r2SCAN+rVV10 with HSE06 band edges predicts that LaOBr on HfSe2 has a conduction band discontinuity ΔEc (positive if higher in the top layer) of 2.39 eV.
DFT-r2SCAN gives Rh6Y2B (space group Fm-3m) an atomic volume of 15.1 Å³/atom.
r2SCAN with HSE06 band edges gives interstitial Te in Zn2Te3O8 (space group C2/c) (remark: further charges may be stable) a luminescence band width at 300 K for capture of an electron by the defect with charge +2 of 0.70 eV.
Vashishta (force field) gives 36H-silicon carbide (space group P3m1) (+1% biaxial strain in the (0001) plane) a strain energy of 2.842 meV atom⁻¹ and an average in-plane stress (tensile positive) of 4.327 GPa.
DFT-PBEsol gives VWIr2 (space group Cmmm) an electrical resistivity at 300 K of 13.4 μΩ-cm.
DFT-r2SCAN predicts that the (10-10) surface of 2H-CuAlO2 (space group P63/mmc) has a surface energy σ of 1.15 J/m².
r2SCAN+U predicts that yttrium orthoferrite (space group C2/m) has a total magnetic moment per atom of 0.00 μB/atom.
rev-vdW-DF2 predicts that β-GaSe (space group P63/mmc) (+0.5% uniaxial strain along [0001]) has a calculated bandgap of 0.75 eV. In the lab, unstrained GaSe (P63/mmc) shows a band gap of 1.94 eV (photoconductivity onset).
DFT-HSE06 predicts that the selenium vacancy in As2Se2S (space group C2/m) (site 4i at 0.48 0 0.72) has a charge-state transition level (2-/2+) referenced to the VBM of 0.68 eV and a charge-state transition level (2-/2+) under the CBM of 0.43 eV.
G0W0+BSE predicts that AsPO4 (space group Cmcm) has an Eb (lowest direct exciton) of 1.101 eV, a lowest bright exciton energy of 5.051 eV and a n at 589 nm including e–h interaction of 1.926.
RPBE gives a (112)-oriented Fe5YB2 surface (space group P4/mmm) (slab: large) a RPBE-calculated oxygen adsorption energy ΔE_O* of -2.551 eV.
DFT-r2SCAN predicts that PbTc(PO4)2 (space group C2/m) has an E_hull of 0.0 meV atom⁻¹, an atomisation energy per atom of 5.31 eV/atom, a mass density of 5.17 g/cc and a formation energy with SOC of -2.062 eV/atom.
r2SCAN+rVV10 predicts that C12H12BF2N3O (space group P-1) has a me* of 4.90 m_e.
HSE06+SOC gives holes in beta-BaZn2As2 (space group I4/mmm) a 300 K Seebeck coefficient when doped to 1e+18 carriers per cubic centimeter of 350 μV K⁻¹, a 300 K Seebeck coefficient when doped to 1e+19 carriers per cubic centimeter of 171 μV K⁻¹, a 300 K Seebeck coefficient when doped to 1e+20 carriers per cubic centimeter of 58 μV K⁻¹ and a 300 K Seebeck coefficient when doped to 1e+21 carriers per cubic centimeter of 39 μV K⁻¹.
DFT-HSE06 gives C13H14FNO6 (space group P-1) a calculated bandgap of 3.60 eV.
DFT-r2SCAN gives Zn3Rh4Ge (space group P4/mmm) a stiffness matrix element C11 of 339 GPa, a stiffness matrix element C12 of 125 GPa, a stiffness matrix element C13 of 155 GPa, a stiffness matrix element C33 of 299 GPa, a stiffness matrix element C44 of 103 GPa and a stiffness matrix element C66 of 73.2 GPa.
r2SCAN+rVV10 with HSE06 band edges gives α-In2Se3 monolayer (octahedral In down) supported on Sb(0001) (remark: this method failed a lab check: a barrier's change between two contacts, against spectra) an electron barrier height of -0.432 eV and a hole barrier height of 1.969 eV.
r2SCAN+U gives V4NiCuO12 (space group C2) a ∂Eg/∂p of 8.2 meV/GPa, a calculated hydrostatic deformation potential of the gap (dE_g/dlnV) of -0.59 eV, a calculated slope of the minimum direct gap vs. ln(V/V0) of -0.59 eV, a logarithmic derivative of the magnetic moment with respect to volume of -0.02 and a B of 71.6 GPa.
vdW-DF3-opt1 predicts that Pt2Te2ClF3 (space group P1) has a heat of formation of -1.03 eV/atom.
PET-OMat-S (machine-learned potential) predicts that Ti3CoRh2 (space group P4/mmm) has a lowest q = 0 optical phonon frequency ν_opt (minus sign if imaginary) of 65.25 cm⁻¹.
DFT-r2SCAN gives AlIrRh2 (space group I4/mmm) a Rh 4d projected DOS at the Fermi level (states/eV per Rh atom) of 0.44, an Ir 5d projected DOS at the Fermi level (states/eV per Ir atom) of 0.61 and an Al 3p projected DOS at the Fermi level (states/eV per Al atom) of 0.11.
SevenNet-0 (machine-learned potential) gives Ni3Ti5 (space group P4/mmm) (remark: without LO-TO splitting) an ω_max(Γ) of 252 cm⁻¹.
DFT-HSE06 gives In2Cd3S6 (space group R3) a calculated bandgap of 2.28 eV.
r2SCAN+U gives PdMnTeO6 (space group P-31c) (at 300 K) a phonon frequency below which 50% of the heat is carried for a grain size of 100 nm of 101 cm⁻¹ and a phonon frequency below which 90% of the heat is carried for a grain size of 100 nm of 227 cm⁻¹.